Computed values

Q: What does HSE06 hybrid DFT give for In2 O7 Si2 (space group C2/m)?
A: The computed minimum direct energy gap is 4.810 eV and the m_h* (harmonic average over directions) is 1.704 m_0.

Q: What does HSE06 hybrid DFT give for Hg3Zn2S5 (space group R3m)?
A: The V/N is 24 A^3/atom.

Q: What does r2SCAN meta-GGA give for Hf2 O1 Zr2 (space group P-3m1)?
A: The G is 53 GPa and the modulus of elasticity is 140 GPa.

Q: What does HSE06 hybrid DFT give for Ta2Al3Pb (space group Fmmm) (remark: without LO-TO splitting)?
A: The highest Γ-point phonon frequency is 364 cm⁻¹.

Task: estimate the HSE06 + spin-orbit coupling result for electrons in orthorhombic YF3 (space group Pnma).
Answer: S at carrier concentration 1e+18 cm⁻³ and T = 600 K -794 μV/K, S at carrier concentration 1e+19 cm⁻³ and T = 600 K -596 μV/K, S at carrier concentration 1e+20 cm⁻³ and T = 600 K -397 μV/K and S at carrier concentration 1e+21 cm⁻³ and T = 600 K -201 μV/K

Q: What does r2SCAN meta-GGA give for Ba2SrCa (space group P2/m)?
A: The N(E_F) is 1.06 per eV per atom.

Task: estimate the r2SCAN+U result for C6 Ca3 Fe2 Mg1 O18 (space group P-1).
Answer: convex hull distance ΔE_hull 1 meV/atom and crystal density 3.14 g cm⁻³

Q: What does r2SCAN meta-GGA give for Ba3 In2 O5 Se1 (space group P4/mmm)?
A: The bulk modulus B_0 is 81 GPa.

Q: What does HSE06 hybrid DFT give for Nb_Zr-Vac_Zr in monoclinic ZrO2?
A: The metastable (-2/-1) thermodynamic transition level above the valence band edge is 1.84 eV, the metastable (-2/-1) thermodynamic transition level below the conduction band edge is 3.37 eV, the metastable (-3/-2) thermodynamic transition level above the valence band edge is 1.46 eV and the metastable (-3/-2) thermodynamic transition level below the conduction band edge is 3.75 eV.

Task: estimate the vdW-DF3-opt2 result for ScAu (space group Pm-3m).
Answer: V/N 19 A^3/atom
Experimentally, it has a volume of 19.14 Å³/atom (diffraction).

Task: estimate the r2SCAN meta-GGA result for B1 K2 O3 (space group P63/mmc).
Answer: B–O nearest-neighbor distance 1.36 angstrom and K–O nearest-neighbor distance 2.67 angstrom

Task: estimate the r2SCAN meta-GGA result for Co1 Ge8 Ir1 Pd2 (space group C2).
Answer: a-axis lattice constant 5.880 angstrom, b lattice parameter 11.39 angstrom, c 5.819 angstrom, crystal density 8.903 g cm⁻³, ⟨d_NN⟩ 2.515 angstrom and angle β between the conventional lattice vectors a and c 90.10 degrees

Q: What does DD-RSH-CAM give for Vac_O in Cd2 O3 Zn1 (space group Imm2) (Wyckoff site 2b, x = 0, y = 0.5, z = 0.72) (remark: further charges may be stable)?
A: The (+1/+2) thermodynamic transition level above the valence band edge is 1.74 eV, the (+1/+2) thermodynamic transition level below the conduction band edge is 0.04 eV, the (0/+1) thermodynamic transition level above the valence band edge is 1.75 eV and the (0/+1) thermodynamic transition level below the conduction band edge is 0.03 eV.

Task: estimate the r2SCAN meta-GGA result for Al4 Ba1 Zn3 (space group P4/mmm).
Answer: V/N 20 A^3/atom

Task: estimate the r2SCAN meta-GGA result for Ga2 Pt2 Ti3 (space group C2/m).
Answer: computed band gap with SOC 0.00 eV

Q: What does r2SCAN, harmonic give for Li21Pd16H21 (space group Pmmm)?
A: The min. optical phonon freq. at Γ (DFT-r2SCAN, neg. if imag.) is 33 cm⁻¹, the ω_max(Γ) (r2SCAN, no LO-TO splitting) is 1695 cm⁻¹, the lowest r2SCAN phonon frequency at zone-boundary points q = G/2 (negative if imaginary) is 11 cm⁻¹, the most negative vibrational frequency with the r2SCAN meta-GGA (0 if all frequencies are real) is 0 cm⁻¹, the highest phonon frequency calculated with r2SCAN is 1700 cm⁻¹ and the average phonon frequency ⟨ω⟩ calculated with r2SCAN is 499 cm⁻¹.

Q: What does r2SCAN with HSE06 band edges give for C on O's site in SrSiO3 (space group Pm-3m) (remark: further charges may be stable)?
A: The unpaired electron count at charge +4 is 0.00, the unpaired electron count at charge 0 is 2, the unpaired electron count at charge -1 is 1 and the unpaired electron count at charge -2 is 0.00.

Q: What does PET-OMAD-S (machine-learned potential) give for Cd2 Pb3 S8 Sn3 (space group Cm) (remark: without LO-TO splitting)?
A: The highest Γ-point phonon frequency is 236 cm⁻¹.

Q: What does r2SCAN+rVV10 give for PtAsS4 (space group C2/m) (at 300 K)?
A: The cutoff frequency for 50% of the phonon heat transport is 58 cm⁻¹ and the cutoff frequency for 90% of the phonon heat transport is 139 cm⁻¹.

Task: estimate the r2SCAN+rVV10 result for Cs1 Er1 Ge1 Se3 (space group P21/m).
Answer: effective mass of holes in the b direction 0.44 m_0, m_h* along [101] 0.99 m_0 and effective mass of holes in a direction inclined at 13° to [10−1] 22 m_0

Q: What does HSE06 hybrid DFT give for α-Mg2C3 (under biaxial strain of +2% in the (001) plane)?
A: The distance from magnesium to the furthest atom in its first coordination sphere is 2.530 angstrom and the lattice strain perpendicular to the (001) planes is -1.439 %.

Q: What does r2SCAN meta-GGA give for Cu2 H4 Rb1 Tl1 (space group F-43m)?
A: The m_h* (harmonic average over directions) is 0.439 m_0.

Task: estimate the r2SCAN meta-GGA result for RbAuO2 (space group C2/m).
Answer: electron band mass 0.95 m_0

Task: estimate the r2SCAN + spin-orbit coupling result for Fe1 Ru4 Ta5 (space group P4/mmm).
Answer: Fe orbital moment for magnetization along the c axis 0.070 Bohr magnetons and m_L(Fe) with spins along the a direction 0.060 Bohr magnetons